Computed values

TlCaI₃ (Pnma)
functional: an estimate of Ce³⁺'s light (PBEsol ΔSCF and a learned potential's force constants, scaled to measurement)
estimated photon energy of 5d → 4f emission from trivalent cerium: 3.06 eV